Calculated properties

At the GGA-PBEsol level, Na₂LaO₆I in R3̄ shows an atomic volume of 13.8 Å^3/atom.
According to r²SCAN, Mg3Pd3Al in R-3m has a dip position in the reflection spectrum of 430 nm and a reflectance at the dip of 37 %.
According to r²SCAN + SOC, C14H13N3O4S2 in P-1 has a valence-band spin splitting Δ_v of 0.00 meV, a spin-splitting coefficient α_VB of 0.00 eV Å, a conduction band spin-splitting energy of 0.00 meV and a spin-splitting strength α in the conduction band of 0.00 eV Å.
According to r²SCAN, VNi₆Pt₂ in C2/m has a net spin moment of 0.38 Bohr magnetons per atom.
According to r²SCAN, Ag2ZnF8 in P21/c has a square root of the per-axis mean-square displacement (MSD) of Ag at 0 K of 0.040 Å, a square root of the per-axis mean-square displacement (MSD) of Zn at 0 K of 0.045 Å and a square root of the per-axis mean-square displacement (MSD) of F at 0 K of 0.069 Å.
According to r²SCAN+D3(BJ), C10H5ClF2N2OS in P-1 has a calculated minimum vertical band gap of 2.893 eV.
At the r²SCAN + SOC level, hole transport in Ca₃AsN in Pm3̄m (remark: The undoped crystal's own electrons and holes change the coefficient by 10 μV/K or more up to 10¹⁸ per cm³ at 900 K, and the second set's often at heavier doping and lower temperature too. Those values hang on the gap, and on giving electrons and holes the same relaxation time. r2SCAN usually makes a gap too narrow. HSE06 gives these bands a gap of 1.44 eV) shows a maximum power factor divided by relaxation time at 300 K of 5.1 ×10¹⁰ W/(m K² s), a maximum power factor divided by relaxation time at 600 K of 17 ×10¹⁰ W/(m K² s) and a maximum power factor divided by relaxation time at 900 K of 31 ×10¹⁰ W/(m K² s).
At the r²SCAN level, CaAu₄Al₈Si in I4/mmm shows an ε_1 at 633 nm of 0.38 and a dielectric loss factor ε″ at 633 nm wavelength of 6.6.
At the r²SCAN level, ScNpZrO₆ in P4₂nm shows a Zr–O nearest-neighbor distance of 2.06 Å, a Sc–O nearest-neighbor distance of 2.09 Å and a Np–O nearest-neighbor distance of 2.13 Å.
At the r²SCAN+rVV10 level, Al2TaSbO8 in Imm2 shows a mass per unit volume of 6.57 g/cm³, an E_compound − E_competing phases of 23 meV/atom and a cohesive energy (E_coh) of 6.25 eV per atom.
At the r²SCAN level, Sc₃VP₄ in P3m1 shows an incompressibility of 115 GPa.
According to r²SCAN+rVV10 shifted to the HSE06 gap, C₁₄H₁₀N₆ in P1̄ has a long-wavelength index of refraction of 1.84, an optical permittivity ε_opt of 3.37, an index of refraction at 589 nm of 1.89, a long-wavelength Δn of 0.226, a 589 nm birefringence of 0.259 and an Abbe number V_d of 19.
According to r²SCAN+rVV10, Rb₄CdCl₆ in R3̄c has a m* of holes parallel to the (001) plane of 7.0 m_e and a m_h* (∥ c) of 12 m_e.
According to r²SCAN, Rh2Cu3Zn3 in Pmmm has a small-sphere absorption in water over the 400–700 nm range of 15 μm²/μm³ and a small-sphere absorption in water over the 700–1350 nm range of 5.3 μm²/μm³.
At the GGA-PBEsol level, the (010) facet of TiNiSi-type TiPtGe (7.7 Å slab) shows a density of states N(E) averaged over approximately E_F ± 0.2 eV of 0.839 states/eV per atom.
At the r²SCAN with HSE06 band edges level, Mg substituting for La (Mg_{La}) in La₂YRhO₆ in P2₁/c (optimal growth conditions for forming the defect) shows a formation energy in the -1 charge state with the Fermi level at the valence band maximum of 2.90 eV.
At the r²SCAN level, Dy₂IrGa₃ in P6₃/mmc (remark: 4f moments left out; the magnetic order is undecided) shows a net spin moment of 0.05 Bohr magnetons per atom.
When CaH4P2O8 (P-1) is measured, the density is 2.58 g/cm³ (triclinic). According to r²SCAN+rVV10, monocalcium phosphate in P1̄ has a mass per unit volume of 2.66 g/cm³, an E_compound − E_competing phases of -8 meV/atom and a cohesive energy (E_coh) of 4.88 eV per atom.
According to GGA-PBEsol, ZrVMo2N4 in P2/m (P2/m order with 67% unlike pairs) has an atomic volume of 10.0 Å^3/atom.
According to vdW-DF3-opt1, ScRhTe in F-43m has an atomic volume of 20.5 Å^3/atom.
According to r²SCAN, MgPt₂Al₉ in I4₁/amd has a formation enthalpy of -0.40 eV per atom.
Experimentally, unstrained LiNbO2 (P63/mmc) has a volume of 9.66 Å³/atom (diffraction). At the optPBE-vdW level, lithium niobite in P6₃/mmc (+3% [112̄0] uniaxial strain) shows an atomic volume of 9.9 Å^3/atom.
At the HSE06 level, Cl substituting for O next to F substituting for O (Cl_{O}–F_{O}) in monoclinic zirconium dioxide in P2₁/c (remark: the host may rearrange around Cl_O(+3)) shows a pairing energy (> 0 is attractive) for Fermi level at the host's own trapped hole's level of -0.44 eV.
At the PET-MAD-S 1.6 (machine-learned potential) level, AgIn2PSe2 in I-4m2 (-0.5% biaxial strain in the (001) plane) shows a strain energy per atom of 0.234 meV/atom and an average in-plane stress (tensile positive) of -0.280 GPa.
According to r²SCAN, Mn₅GeB₂ in I4/mcm (remark: metallic, and in good metals electrons carry most of the heat) has a Pugh's ratio B/G of 1.14, a longitudinal sound velocity v_L of 6.19 km s⁻¹, a transverse wave speed c_T of 3.94 km s⁻¹, a Debye velocity of 4.33 km s⁻¹, a characteristic Debye temperature Θ of 584 K and an amorphous limit of the lattice thermal conductivity of 1.6 W/m·K.
At the r²SCAN + SOC level, conduction-band electrons in Pb₂AuI₇ in P1̄ (remark: The undoped crystal's own electrons and holes change the coefficient by 10 μV/K or more up to 10¹⁹ per cm³ at 900 K, and the second set's often at heavier doping and lower temperature too. Those values hang on the gap, and on giving electrons and holes the same relaxation time. r2SCAN usually makes a gap too narrow. HSE06 gives these bands a gap of 1.29 eV) shows a maximum power factor divided by relaxation time at 300 K of 25 ×10¹⁰ W/(m K² s), a maximum power factor divided by relaxation time at 600 K of 35 ×10¹⁰ W/(m K² s) and a maximum power factor divided by relaxation time at 900 K of 35 ×10¹⁰ W/(m K² s).
At the r²SCAN+rVV10 level, C₁₅H₂₀N₄ in C2/m shows a formation enthalpy of 0.00 eV per atom.
According to HSEsol, Mg₃Rh₂Cu in Cmmm has a lowest optical phonon frequency at Γ (imaginary shown as negative) of 83.73 cm-1.
At the r²SCAN+rVV10 level, PtAl(100) grown on TiC(100) shows a W_sep of 2.25 J m-2, a shortest distance across the interface of 2.05 Å and an interfacial contact potential of -0.0378 eV.
According to RS-DDH, HfZr₂TiO₈ in P4̄2m (biaxial ε_∥ = +1%, (100) plane) has a calculated minimum vertical band gap of 5.394 eV.
At the GGA-PBEsol level, CsCu₂BiCl₆ in R3̄ (-2% [0001] uniaxial strain) shows a lowest optical phonon frequency at Γ (imaginary shown as negative) of 23.51 cm-1, a mean high-frequency relative permittivity of 3.682, a static refractive index n(0) averaged over directions of 1.919 and a birefringence n_∥ − n_⊥ relative to the optic axis of -0.375.
At the r²SCAN level, Mn₆Co₅Ir in Immm shows an average Bader charge of Mn of 0.56 e, an average Bader charge of Co of -0.40 e and an average Bader charge of Ir of -1.33 e.